First-principles data

Zr3MoN4 (Pmm2) was studied in GGA-PBEsol, where its volume equals 11.2 Å³ per atom.
AlMoNbTi (P4mm, #99) was studied in GGA-PBEsol (remark: without LO-TO splitting), where its highest zone-center phonon frequency equals 312 cm⁻¹.
Within r2SCAN+rVV10, In substituting for Mo in ZrMoS2Te2 (P3m1) (1 in 4) is found to have a density of states within about 0.4 eV of the Fermi level of 0.493 states/eV per atom.
In experiments on Ni3Sn (LT, P63/mmc), the formation enthalpy is -99.6 kJ/mol (298 K, nominal composition Ni0.74Sn0.26, tin solution calorimetry). Within r²SCAN, L12 Ni3Sn (Pm-3m) is found to have a formation energy of -0.13 eV per atom.
Within TM, a neutral S vacancy (site 2 of 3) in a sheet of Hf2PtS3Se3 (27-atom cell) is found to have a theoretical gap between filled and empty levels of 0.363 eV.
Within r2SCAN with HSE06 band edges, the Nᵢ defect in NaPO₃NH₃ (P6₃, #173) is found to have a unpaired electrons (charge +1) of 0.00, a unpaired electrons (charge 0) of 1, a unpaired electrons (charge -1) of 0.00 and a unpaired electrons (charge -3) of 0.00.
K2AgBi (Cmcm) (at 300 K) was studied in r2SCAN+rVV10, where its frequency below which heat is carried (50%) equals 22 cm-1 and its frequency below which heat is carried (90%) equals 87 cm-1.
When Sn (diamond cubic (alpha-Sn), Fd-3m) is measured, the highest zone-centre phonon is 198 cm⁻¹ (film, 300 K, Raman spectroscopy). alpha-Sn (Fd-3m) was studied in r²SCAN (remark: without LO-TO splitting), where its highest zone-center phonon frequency equals 189 cm⁻¹.